## ZnO(0001̄) with a ScNi overlayer
r²SCAN results
interfacial energy per unit area (γ_int): -3.97 J m-2

## orthorhombic ZrGeTe₄ in Cmc2₁, No. 36
derived from AMSET without the carriers' screening of phonons (r2SCAN's bands fitted to HSE06's, with spin-orbit coupling), and from the phonons' Boltzmann equation (r2SCAN+rVV10) results
p-type zT_max at 600 K with κ_lat extrapolated from 300 K: 0.328

## monoclinic Ba₇Fe₇F₃₄ in C2/m, No. 12
HSE06 results
theoretical Eg: 1.7 eV

## tetragonal Sc₅RuIr₄ in P4/mmm, No. 123
r²SCAN results
formation energy: -1.0 eV per atom

## SrGeV2O8 in C2/c, holes
r2SCAN + spin-orbit coupling results
maximum power factor divided by relaxation time at 300 K: 10 ×10¹⁰ W/(m K² s)
maximum power factor divided by relaxation time at 600 K: 15 ×10¹⁰ W/(m K² s)
maximum power factor divided by relaxation time at 900 K: 16 ×10¹⁰ W/(m K² s)

## orthorhombic Ag₂SnSe₂S in Cmc2₁, No. 36, V_Ag center, at the defect's most favorable μ limit
r2SCAN+rVV10 with HSE06 band edges results
formation energy with the Fermi level at midgap: 0.47 eV

## trigonal In₄Al₂N₃As₃ in P3m1, No. 156
MACE-MPA-0 (machine-learned potential) results
Hill shear modulus: 26.89 GPa
Young's modulus (Voigt–Reuss–Hill average): 72.81 GPa
elastic modulus C11: 109.8 GPa
elastic modulus C12: 65.12 GPa
elastic modulus C13: 65.65 GPa
elastic modulus C33: 141.3 GPa

## ZnCo2O4 in Fd-3m, on the r2SCAN+U structure
r2SCAN0 results
theoretical Eg: 5.3 eV
measured: ZnCo2O4 (Fd-3m): band gap = 1.3 eV (film, x-ray photoemission and absorption with optical spectroscopy)

## tetragonal Ti₅AlPb₂ in I4/mcm, No. 140, (1 0 1) face, 9.3 Å thick film
HSE06 results
electron work function: 3.9 eV

## NpH3CPO5 in P-1
r2SCAN+rVV10 results
exfoliation energy (E_exf): 9.1 meV/Å²
energy of exfoliation: 20 meV/atom
ionisation energy I of the free-standing layer: 6.75 eV

## rhombohedral zirconium ditelluride in R3̄m, No. 166, 4.5 GPa
rVV10 results
lowest optical phonon frequency at Γ (imaginary shown as negative): 99.35 cm-1

## Heusler Co2FeGe in Fm-3m
r²SCAN results
C11: 301 GPa
C12: 167 GPa
C44: 136 GPa

## monoclinic Ca₃B₂S₆ in C2/c, No. 15
r²SCAN results
VB1–VB2 splitting: 0.09 eV

## film of amorphous Si₀.₉Y₀.₁O₁.₉₅ on Ge
r²SCAN results
remark: a learned potential made the glass; this method failed its lab check
insulator density: 2.461 g cm⁻³
optical dielectric constant of the insulator: 2.251

## ZrHg2 in P4/mmm
r²SCAN results
formation energy: 0.0 eV per atom

## tetragonal Sc₃RhNi₂ in P4/mmm, No. 123
SevenNet-l3i5 (machine-learned potential) results
average volume per atom: 16 Å^3/atom